According to DFT-HSE06, Rb2Ta3S6 in No. 36 has a calculated energy band gap of 0.00 eV.
At the HSE03 level, ordered Mg0.4Cd0.6Te(100) surface in No. 5 (film thickness 5.1 Å) shows a calculated energy band gap of 2.12 eV. As measured, Mg0.4Cd0.6Te (alloy, F-43m) has a band gap of 2.35 eV (film, 5 K).
At the DFT-r2SCAN level, BaMg2ZnIn in No. 107 shows a calculated energy band gap of 0.00 eV.
At the DFT-HSE06 level, Mn5Fe2Ni7 in No. 123 (biaxially strained by +1.2% in the (001) plane) shows a calculated energy band gap of 0.00 eV.
According to r2SCAN+rVV10, C14H20Se4 in No. 14 has a calculated energy band gap of 3.30 eV.
At the DFT-HSE06 level, ordered Hf0.2Ti0.8W in No. 123 shows a calculated energy band gap of 0.00 eV.
At the DFT-PBEsol level, ScCu2Au2Sn in Imm2 shows a calculated energy band gap of 0.00 eV.
At the DFT-HSE06 level, BaGd2Se3 in No. 164 (same cell size and shape as BaLa2Se3) shows a calculated energy band gap of 0.00 eV.